First-principles data

non-crystalline Zr22.4Si5.1Al3.4Ti3.1O66.1 by r2SCAN+rVV10 (remark: a learned potential made the glass) -> harmonic heat capacity (500 K) 0.623 J/(g K), harmonic heat capacity (600 K) 0.648 J/(g K)
Y2Ir5InSi2 [P4/mbm] by DFT-r2SCAN -> resistivity times mean free path along worst axis 72.9 ×10⁻¹⁶ Ω m²
cubic pyrochlore silver antimonate, p-type transport by r2SCAN + spin-orbit coupling (remark: The undoped crystal's own electrons and holes change the coefficient by 10 μV/K or more up to 10¹⁸ per cm³ at 600 K and up to 10¹⁹ at 900 K, and the second set's often at heavier doping and lower temperature too. Those values, of which some even have their sign reversed, hang on the gap, and on giving electrons and holes the same relaxation time. r2SCAN usually makes a gap too narrow. HSE06 gives these bands a gap of 2.00 eV; The holes are so heavy that they may hop rather than move in bands, which the calculation assumes) -> highest power factor over relaxation time (300 K) 16 ×10¹⁰ W/(m K² s), highest power factor over relaxation time (600 K) 23 ×10¹⁰ W/(m K² s), highest power factor over relaxation time (900 K) 24 ×10¹⁰ W/(m K² s)
Ca3Ni3Zn [Cmcm] by DFT-r2SCAN -> width of hyperbolic range 0.00 eV, mean interband ε2 from 800 to 2500 nm 33
hexagonal SiP2O7 (silicon pyrophosphate) [P6_3/m] by r2SCAN+rVV10 -> volume 11.4 Å³ per atom; vs observed: SiP2O7 (P21/c): volume 10.88 Å³/atom (diffraction)
rhombohedral BaSr3In6Ga2Ge15 [R3], temperature: 300 by DFT-r2SCAN -> lattice thermal conductivity in its best direction at 300 K by the Boltzmann equation in r2SCAN 0.29 W/(m K), mean lattice thermal conductivity with one isotope of each element at 300 K by the Boltzmann equation in r2SCAN 0.29 W/(m K), share of the heat-carrying phonons' scattering that is by four-phonon collisions at 300 K by the Boltzmann equation in r2SCAN 17.4 %, free path beyond which half of the heat is carried at 300 K by the Boltzmann equation in r2SCAN 2.0 nm, lattice thermal conductivity along a at 300 K by the Boltzmann equation in r2SCAN 0.29 W/(m K), lattice thermal conductivity along b at 300 K by the Boltzmann equation in r2SCAN 0.29 W/(m K)
tetragonal HfSiO4 (hafnium silicate) [P4/nbm] by optB86b-vdW -> formation energy -3.31 eV per atom; vs observed: HfSiO4 (hafnon (zircon structure), I41/amd): formation enthalpy -2050.6 kJ/mol, or -3.5422 eV/atom (298 K, drop solution calorimetry)
amorphous Si76La18Al6 oxynitride with 59% N by r2SCAN+rVV10 (remark: a learned potential made the glass) -> harmonic heat capacity (100 K) 0.178 J/(g K), harmonic heat capacity (150 K) 0.289 J/(g K), harmonic heat capacity (200 K) 0.386 J/(g K), harmonic heat capacity (250 K) 0.468 J/(g K), harmonic heat capacity (300 K) 0.537 J/(g K), harmonic heat capacity (400 K) 0.638 J/(g K)
rhombohedral Ti3TeS8 [R-3m] by r2SCAN+rVV10 -> nearest neighbours (Ti–S) 2.44 Å, nearest neighbours (Te–S) 2.57 Å
orthorhombic PbO2 (lead dioxide) [Pnma] by SevenNet-0 (machine-learned potential) -> lowest optical phonon at the zone centre (negative if imaginary) 47.31 cm⁻¹
orthorhombic Co5Pd8S14 [C222] by DFT-r2SCAN -> energy above competing phases 68 meV/atom, states at Fermi level 0.27 per eV per atom
tetragonal Na2PtH4 [I4/mmm], p-type transport by r2SCAN + spin-orbit coupling -> Seebeck coefficient at 300 K (doping 1e+18 per cm³) 734 μV/K, Seebeck coefficient at 300 K (doping 1e+19 per cm³) 535 μV/K, Seebeck coefficient at 300 K (doping 1e+20 per cm³) 337 μV/K, Seebeck coefficient at 300 K (doping 1e+21 per cm³) 142 μV/K
rhombohedral Zr2MoAl3 [R-3m] by DFT-r2SCAN -> permittivity at 633 nm (ε1) -1.4, permittivity at 633 nm (ε2) 20
Pd3Pt [I4/mmm] by DFT-r2SCAN -> plasma frequency 6.27 eV, rms Fermi velocity 4.42 ×10⁵ m/s, resistivity times mean free path 6.85 ×10⁻¹⁶ Ω m², lowest plasma frequency 5.83 eV, highest plasma frequency 6.49 eV, resistivity times mean free path along best axis 6.40 ×10⁻¹⁶ Ω m²
WMnNiAl [F-43m], +4.5% shear strain between [001] and [110] by DFT-HSE06 -> lowest optical phonon at the zone centre (negative if imaginary) 157.3 cm⁻¹
I41/amd YSi2(101) on P63/m Si3N4(10-10) by r2SCAN+rVV10 (remark: this method failed a lab check: work of separation) -> work of separation 2.63 J/m²
hexagonal KNbO2 [P-62m] by DFT-r2SCAN -> density 5.18 g/cm³, energy above competing phases 128 meV/atom, cohesive energy 5.46 eV/atom
Y2Pt3ZnSn4 [P-4m2] by DFT-r2SCAN -> formation energy -0.75 eV per atom
MgGaCrO4 [P4122] by r2SCAN+U -> largest atomic moment 2.42 μB, magnetisation 0.00 T, lead of parallel spins over the best other order -17 meV per magnetic atom
tetragonal Ti2CO [I4_1/amd] by DFT-r2SCAN -> states at the Fermi level per eV per atom of its element (Ti 3d) 0.66, states at the Fermi level per eV per atom of its element (C 2p) 0.059, states at the Fermi level per eV per atom of its element (O 2p) 0.092
monoclinic SrPtAuBi2 [P2_1/m] by r2SCAN+rVV10 -> unscreened plasma energy of free electrons 3.53 eV, least unscreened plasma energy over polarisations 2.22 eV, lowest plasmon 11.36 eV, sunlight absorbed by an opaque piece 44 %, daylight through a 10 nm film 28 %, width of hyperbolic range 0.00 eV
ruthenium diboride (100) [Pmmn]/alumina(0001) [R-3c] interface by r2SCAN+rVV10 -> shortest distance across 1.45 Å, interface dipole 1.07 eV
wurtzite zinc oxide, Ga-Li pair (Ga_Zn–Li_Zn) by DFT-HSE06 (remark: Li_Zn probably holds its hole too weakly here) -> binding energy (positive if they attract) (Fermi level at mid-gap) 0.54 eV, binding energy (positive if they attract) (Fermi level at the conduction band's bottom) 0.54 eV
film of triiron silicide (110) [Fm-3m] on cobalt(II,III) oxide (110) [Fd-3m] by r2SCAN+rVV10 with HSE06 band edges (remark: this method failed a lab check: a barrier's change between two metals on one substrate) -> electron barrier 1.36 eV, hole barrier 1.84 eV
trigonal Sn2Se3 (tin sesquiselenide) [P-3m1] by PBEsol + spin-orbit coupling -> highest phonon energy 25 meV
tetragonal Mn3Fe4 [I4/mmm] by DFT-r2SCAN -> theoretical band gap 0.00 eV
rhombohedral Mn2AuC [R-3m] by DFT-r2SCAN -> field gradient Vzz (Mn) 0.14 ×10²¹ V/m², field gradient's asymmetry (Mn) 0.00, quadrupole coupling size (Mn) 1.11 MHz, highest NQR line (Mn) 0.332 MHz, field gradient's asymmetry (C) 0.00
monoclinic C19H13IN2O2 [P2_1] by r2SCAN+rVV10 -> formation energy -0.08 eV per atom
monoclinic K3SbO4 [P2/c] by DFT-r2SCAN -> formation energy -1.70 eV per atom
monoclinic ordered VW1.5Mo0.5 [C2/m] by DFT-r2SCAN -> resistivity times mean free path along worst axis 12.2 ×10⁻¹⁶ Ω m²
trigonal CaSn2Te3 [P-3m1] by DFT-HSE06 -> theoretical band gap 0.92 eV
MgHfTeO6 [P-31c] by DFT-r2SCAN -> quadrupole coupling size (O) 6.54 MHz, highest NQR line (O) 1.90 MHz